We ran MACE-MPA-0 (machine-learned potential) on SrIr2In9 (space group P6/mmm, hexagonal) (+2.4% isotropic strain within the (11-20) plane) and found that its V/N is 25 Å³/atom.
When MoAlB4 (space group P6/mmm, hexagonal) (under uniaxial strain of -2.4% in the [1-100] direction) is calculated with hybrid DFT (HSE06), the lowest Γ-point phonon frequency excluding acoustic modes (imaginary reported as negative) is 131.6 cm⁻¹.
We ran DFT (r2SCAN) on ZnInAlS4 (space group I-4) (at 600 K) and found that its heat-carrier mean free path (median) is 75 nm, its median group velocity of heat-carrying phonons is 2.7 km s⁻¹ and its median τ of heat-carrying phonons is 22 ps.
When ordered Ge0.5Si0.5 (space group P-3m1, trigonal) is calculated with DFT (r2SCAN), the upper limit of the phonon spectrum is 490 cm⁻¹, the mean phonon frequency is 262 cm⁻¹, the Debye temperature from the mean phonon frequency is 502 K, the largest gap in the vibrational density of states (VDOS) is 50 cm⁻¹, the zero-point energy correction is 48.6 meV per atom and the isochoric specific heat capacity (298 K) is 0.425 J/g·K.
As measured, Y2Ti2O7 (Fd-3m) has a volume of 11.70 Å³/atom (293 K, diffraction). When pyrochlore Y2Ti2O7 (space group Fd-3m) is calculated with r²SCAN+rVV10, the V/N is 12 Å³/atom.
We ran r²SCAN+U on SrMoF7 (space group P21, monoclinic) and found that its shortest Mo–F bond length is 1.91 Å and its shortest Sr–F bond length is 2.47 Å.
When Mn3TiO8 (space group P63mc, hexagonal) is calculated with r²SCAN+U, the density of states effective mass for electrons is 3.2 mₑ, the conduction band effective density of states N_c at 300 K is 1.4e+20 per cm³, the energy separation to the next conduction band of the same spin is 0.01 eV, the energy separation to the opposite-spin conduction band minimum is 0.36 eV, the effective mass of a hole (m*_h) is 3.0 mₑ and the valence-band density-of-states effective mass is 4.1 mₑ.
We ran DFT (PBEsol) on ScIr2NiB (space group P4/mmm, tetragonal) and found that its bulk elastic modulus is 231 GPa.
When Zr on Y's site in fergusonite YNbO4 (space group C2/c) (in the growth that favours it most) is calculated with r²SCAN with HSE06 band edges (remark: further charges may be stable), the formation energy (charge +1, Fermi level at VBM) is -3.67 eV and the formation energy (charge 0, Fermi level at VBM) is 0.57 eV.
We ran hybrid DFT (HSE06) on PrFe2 (space group Fd-3m, cubic) (remark: doubtful: the run may have ended in a false, metastable or unconverged electronic or spin state) and found that its magnetic moment is 1.4 μ_B/atom.
We ran r²SCAN+U on WSb3(PO4)6 (space group R3, rhombohedral) and found that its elastic stiffness constant C11 is 81.0 GPa, its elastic stiffness constant C12 is 29.4 GPa, its elastic stiffness constant C13 is 54.9 GPa, its elastic stiffness constant C33 is 98.6 GPa, its elastic stiffness constant C44 is 42.4 GPa and its elastic stiffness constant C14 is -6.2 GPa.
When TaMn2Ga (space group P4/mmm, tetragonal) (+3.6% isotropic strain within the (001) plane) is calculated with DFT (LDA), the V/N is 13 Å³/atom.